Crystal	Symmetry	Case	Method	Remark	Result	experimental value
amorphous Ge12Sb12Se76	-	-	r2SCAN+D3	a learned potential made the glass	formation energy per atom -0.092 eV atom⁻¹	-
BiAsO4	P21/c	F on O's site, site 4e at 0.16 0.5 0.24	hybrid DFT (HSE06)	-	charge-state transition level (-1/+1) referenced to the VBM 2.79 eV; charge-state transition level (-1/+1) under the CBM 2.03 eV	-
CaRe2O8	P-3m1	-	r2SCAN+rVV10	-	CBM effective mass 2.10 m_0	-
Se$_4$Ta$_2$Ti	C2/m	-	PET-OMat-S (machine-learned potential)	-	B$_0$ 90 GPa	-
AsC$_2$Ta$_4$Zn	P$\bar{6}$m2	-	DFT (r2SCAN)	-	ε″ (interband, 0.5 eV) 44; ε″ (interband, 0.75 eV) 36; ε″ (interband, 1 eV) 38; ε″ (interband, 1.25 eV) 31; ε″ (interband, 1.5 eV) 25; ε″ (interband, 2 eV) 21	-
PSc$_4$SiTe$_2$	P2/m	-	DFT (r2SCAN)	-	Sc 3d electron count per atom (filled states) 1.8; normalized first moment of the occupied Sc 3d projected density of states about E$_F$ -2.70 eV; Si 3p electron count per atom (filled states) 3.4; normalized first moment of the occupied Si 3p projected density of states about E$_F$ -2.05 eV; P 3p electron count per atom (filled states) 4.1; normalized first moment of the occupied P 3p projected density of states about E$_F$ -3.33 eV	-
BaTeO3	P21/m	-	B3LYP	-	high-frequency relative permittivity 3.33; lowest zone-centre optical mode frequency 30 cm⁻¹; highest zone-centre vibrational frequency including the LO shift 754 cm⁻¹	-
Ba$_2$O$_5$W	Pnma	-	hybrid DFT (HSE06)	-	theoretical band gap E$_g$ 4.27 eV	band gap 3.9 eV (powder, UV-vis diffuse reflectance)
Sn8PbSi	I-4	on the lattice of Sn8GeSi	PET-OMAD-S (machine-learned potential)	-	lowest q = 0 optical phonon frequency ν$_{opt}$ (minus sign if imaginary) 36.75 cm⁻¹	-
Fe$_3$O$_{12}$Sr$_4$Zn	Im$\bar{3}$m	-	DFT (r2SCAN)	-	Curie point T$_c$ 427 K; magnetic transition temperature (MFA) 626 K; Weiss temperature θ$_W$ 626 K; magnon bandwidth 177 meV	-
La$_3$O$_6$V	Cmc2$_1$	-	r2SCAN+U	-	E_above_hull 64 meV atom⁻¹; theoretical density 5.85 g/cm3	-
C$_{14}$H$_{16}$N$_2$O$_6$S$_2$	P2$_1$/c	-	r2SCAN+rVV10	-	average atomic basin volume of carbon from Bader analysis 8.9 Å^3; average atomic basin volume of hydrogen from Bader analysis 5.6 Å^3; average atomic basin volume of oxygen from Bader analysis 18.4 Å^3; average atomic basin volume of nitrogen from Bader analysis 15.0 Å^3; average atomic basin volume of sulfur from Bader analysis 16.4 Å^3	-
CoCrP$_2$	P2$_1$/m	-	DFT (r2SCAN)	-	electronic DOS at the Fermi energy 0.54 per eV per atom	-
C$_4$GeSi$_5$	Imm2	uniaxial strain ε = -1% along [100]	DFT (r2SCAN)	-	cell parameter a 3.127 Å; b 16.47 Å; unit-cell parameter c 4.600 Å; theoretical density 3.660 g/cm3; mean nearest-neighbor separation 1.941 Å; shortest C–X distance (X in the first shell) 1.889 Å	-
Au$_3$IrSr$_6$	P2$_1$/c	-	DFT (r2SCAN)	-	average atomic basin volume of strontium from Bader analysis 24.1 Å^3; average atomic basin volume of iridium from Bader analysis 49.0 Å^3; average atomic basin volume of gold from Bader analysis 50.3 Å^3	-
Ga2SbS2	P-3	-	r2SCAN+D4	-	theoretical density 4.19 g/cm3; E$_{hull}$ (compound itself excluded from the hull) 27 meV atom⁻¹	-
ScPt$_3$(110)/rubidium bromide (110) interface	-	-	r2SCAN+rVV10	this method failed a lab check: work of separation	work per unit area to separate the interface into two free surfaces 0.772 J m-2	-
amorphous In57Zn29Al14 oxide	-	-	r2SCAN+rVV10	a learned potential made the glass	harmonic c$_V$ at 500 K 0.484 J/(g K); harmonic c$_V$ at 600 K 0.498 J/(g K)	-
AcCe$_2$Rb$_3$S$_6$	C2/m	-	r2SCAN+rVV10 shifted to the HSE06 gap	-	refractive index n for 589 nm light polarised normal to (001) 1.95; index of refraction along b at a wavelength of 589 nm 2.05; refractive index along the a axis at 589 nm 2.05	-
Zr2NiCu3Al2	P3m1	-	DFT (r2SCAN)	-	ε″ (interband, 3 eV) 17; ε″ (interband, 5 eV) 10	-
Ga$_2$GeRh$_2$	P$\bar{3}$m1	at the lattice parameters of Co$_2$Ga$_2$Ge	AM05	-	density of electronic states g(E) within roughly 0.2 eV on either side of the Fermi level 0.354 states/eV per atom	-
Ba6La2Al4O15	P2/c	-	DFT (r2SCAN)	-	energy separation between the two highest valence bands 0.00 eV	-
MgNi$_4$P$_2$	P4$_2$/mnm	-	DFT (r2SCAN)	-	average atomic basin volume of magnesium from Bader analysis 5.5 Å^3; average atomic basin volume of nickel from Bader analysis 11.6 Å^3; average atomic basin volume of phosphorus from Bader analysis 16.2 Å^3	-
Cl$_4$HgPbTl$_2$	C2/m	(100) plane strained biaxially by -2%	GW (G0W0@HSE06)	-	theoretical band gap E$_g$ 3.22 eV	-
Bi$_2$Pb$_3$Se$_6$	R$\bar{3}$m	-	r2SCAN+rVV10	-	lowest q = 0 optical phonon frequency ν$_{opt}$ (minus sign if imaginary) 21.61 cm⁻¹	-
ZrCuSiAs-type AsLaOZn	P4/nmm	-	DFT (r2SCAN)	-	elastic stiffness constant C$_{11}$ 172 GPa; elastic stiffness constant C$_{12}$ 37.0 GPa; elastic stiffness constant C$_{13}$ 44.2 GPa; elastic stiffness constant C$_{33}$ 99.8 GPa; elastic stiffness constant C$_{44}$ 33.1 GPa; elastic stiffness constant C$_{66}$ 45.4 GPa	-
Ba$_6$S$_2$SeTe$_3$	C2/m	N$_{Te}$ defect, 4g (0, 0.34, 0)	DD-RSH-CAM	-	charge-state transition level (0/+1) referenced to the VBM 1.42 eV; donor ionization energy (0/+1) 1.45 eV; acceptor ionization energy (-1/0) 1.97 eV; charge-state transition level (-1/0) under the CBM 0.91 eV	-
PdSb2	Pa-3	holes	HSE06 + SOC	-	largest ratio of power factor to scattering time at room temperature 7.6 ×10¹⁰ W/(m K² s); largest ratio of power factor to scattering time at 600 K 18 ×10¹⁰ W/(m K² s); largest ratio of power factor to scattering time at 900 K 22 ×10¹⁰ W/(m K² s)	-
B$_2$Pt$_3$Rh	Pm	-	DFT (r2SCAN)	-	electronic DOS at the Fermi energy 0.30 per eV per atom	-
La$_4$Te$_3$Zn	Cmmm	-	r2SCAN+rVV10	-	elastic stiffness constant C$_{44}$ 13.7 GPa; elastic stiffness constant C$_{55}$ 57.9 GPa; elastic stiffness constant C$_{66}$ 16.7 GPa	-
Al$_2$BiP	I$\bar{4}$2d	-	r2SCAN+rVV10	-	Al-projected mean phonon frequency 284 cm⁻¹; Bi-projected mean phonon frequency 87 cm⁻¹; P-projected mean phonon frequency 286 cm⁻¹	-
Ag$_2$F$_2$O$_5$P$_2$	C2/c	-	r2SCAN+rVV10 and r2SCAN	-	frequency ω of the strongest infrared-active mode 1212 cm⁻¹; intensity of the strongest infrared line 1692 km/mol; infrared intensity sum 5188 km/mol; highest infrared-active longitudinal optical mode frequency 1294 cm⁻¹	-